Calculated properties

DFT (r2SCAN) predicts that CoCuSb2 (space group P-3m1, trigonal) has a nearest neighbours (Co–Cu) of 2.57 Å and a nearest neighbours (Co–Sb) of 2.57 Å.
r²SCAN+rVV10 predicts that C6H19N4O7P (space group P21) has an electrons per atom (filled shells, C 2p) of 2.6, a band centre from the valence band top (filled shells, C 2p) of -4.69 eV, an electrons per atom (filled shells, H 1s) of 0.5, a band centre from the valence band top (filled shells, H 1s) of -5.88 eV, an electrons per atom (filled shells, P 3p) of 1.1 and a band centre from the valence band top (filled shells, P 3p) of -5.25 eV.
hybrid DFT (HSE06) gives O8PtRbS2 (space group P-1, triclinic) a calculated band gap of 1.71 eV.
r²SCAN+U predicts that BFeO3 (space group Pnma, orthorhombic) has a bulk modulus of 185 GPa. Experimentally, BFeO3 (rhombohedral calcite-type, low-pressure high-spin, R-3c) has a bulk modulus of 200.1 GPa (single crystal, 298 K, single-crystal XRD).
r²SCAN+rVV10 gives Ca4SbTe3 (space group Pm-3m, cubic) a permittivity at 633 nm (ε1) of 4.2 and a permittivity at 633 nm (ε2) of 0.84.
DFT (r2SCAN) predicts that Au6Ga2Ge (space group C2/m, monoclinic) has a calculated band gap with spin-orbit coupling of 0.00 eV.
MACE-MPA-0 (machine-learned potential) gives a tungsten-for-hafnium substitution (site 3 of 3) in ordered Hf1.5Ti1.5CN2 (space group P3m1, trigonal) (on 1 of 12 sublattice sites) a substitution energy of 2.38 eV.
r²SCAN + SOC predicts that hole carriers in Al2SSe2 (space group Imm2, orthorhombic) has a Seebeck coefficient at 600 K (doping 1e+18 per cm³) of 680 μV/K, a Seebeck coefficient at 600 K (doping 1e+19 per cm³) of 481 μV/K, a Seebeck coefficient at 600 K (doping 1e+20 per cm³) of 286 μV/K and a Seebeck coefficient at 600 K (doping 1e+21 per cm³) of 108 μV/K.
r²SCAN+D3(BJ) predicts that CuTi4Zn (space group P4/mmm, tetragonal) has a volume of 15.3 Å³/atom.
DFT (r2SCAN) predicts that Sr2CaRh4Sb3 (space group P-4m2) has a states at the Fermi level of 0.65 per eV per atom.
SCAN gives BaCa2Mg (space group Fm-3m) a volume of 38.4 Å³/atom.
DFT (r2SCAN) gives Ga4Sc2Zr (space group I4/mmm, tetragonal) a mean Bader charge (Sc) of 1.40 e, a mean Bader charge (Zr) of 1.33 e and a mean Bader charge (Ga) of -1.03 e.
mBEEF predicts that Cs2NaScCl6 double perovskite (space group Fm-3m) (+1% biaxial strain in the (001) plane) has a calculated smallest direct gap of 4.497 eV.
PBEsol, Reuss's bound, as under hydrostatic pressure predicts that HT-CoLiO2 has a bulk modulus of 152 GPa. In experiments on CoLiO2 (R-3m), the bulk modulus is 149 GPa (powder, high-pressure X-ray diffraction).
r²SCAN+rVV10 gives a film of tetragonal TiAl(110) on cubic InP(110) a shortest distance across of 2.43 Å and an interface dipole of -0.43 eV.
hybrid DFT (HSE06) gives a selenium antisite on the arsenic site in As2Se3 (space group C2/m, monoclinic) (Wyckoff 4i, at 0.12 0 0.43 in direct coordinates) a zero phonon line (electron capture at charge +1) of 0.56 eV, a relaxation energy (electron capture at charge +1) of 0.62 eV, a mean phonon energy (electron capture at charge +1) of 12 meV, a lower bound on the Huang Rhys factor (electron capture at charge +1) of 52.0 and a classical barrier to nonradiative capture (electron capture at charge +1) of 0.00 eV.